Simulation summary

With r2SCANh, we obtain for YTiTaO₆ (yttrium titanium tantalate) in No. 147 a static dielectric constant ε0 of 30.4. Measurements on YTiTaO6 (Pbcn) find a static permittivity of 22.1 (ceramic, at microwave frequency). Calculations on O4 Ta1 V1 in No. 109 with PBEsol+U yield a static dielectric constant ε0 of 41.8. Calculations on Ag2 S3 in No. 43 with r2SCAN and r2SCAN+rVV10 (remark: has imaginary modes) yield a static dielectric constant ε0 of 10.0. With r2SCAN, we obtain for Ba4 Se1 Te3 in No. 47 a static dielectric constant ε0 of 12.6. With r2SCAN, we obtain for Ag3 F7 Ge1 in No. 8 a static dielectric constant ε0 of 10.1. Calculations on Ga1 Mg2 O6 V1 in No. 146 with r2SCAN yield a static dielectric constant ε0 of 19.9. With r2SCAN, we obtain for NbO₂F (niobium dioxyfluoride) in No. 46 a static dielectric constant ε0 of 48.9. Experimentally, NbO2F (alloy, Pm-3m) has a static permittivity of 80 (film, impedance analyser). With PBEsol, we obtain for Mg2AgAlSe4 in I-42m a static dielectric constant ε0 of 8.2.